Simulation summary

crystal, symmetry, system, theory, Sommerfeld coefficient γ [mJ/(mol K²)], experiment
ZrWV4, F-43m, -, PBEsol+DMFT, 30.714, -
hexagonal NbB2, -, "(10-10) biaxial strain, ε_∥ = +1.6%, ε_⊥ = 0", PBEsol+DMFT, 2.832, "NbB2 (P6/mmm): Sommerfeld coefficient = 2.22 mJ/(mol K²) (roughly, below 10 K, by relaxation calorimetry, on a polycrystal)"
CrB-type VB, -, -, PBEsol+DMFT, 1.824, -
Zr4MoN5, "R-3m, no. 166", -, PBEsol+DMFT, 12.17, -
TiAuAg2, "I4/mmm, no. 139", -, PBEsol+DMFT, 16.056, -
CoNi5Al2, I4/mmm, -, PBEsol+DMFT, 67.200, -
Ti2TaSn, P4/mmm, -, PBEsol+DMFT, 7.068, -
Cr3Co, "Cmcm, no. 63", "(001) surface, 6.0 Å slab", PBEsol+DMFT, 43.44, -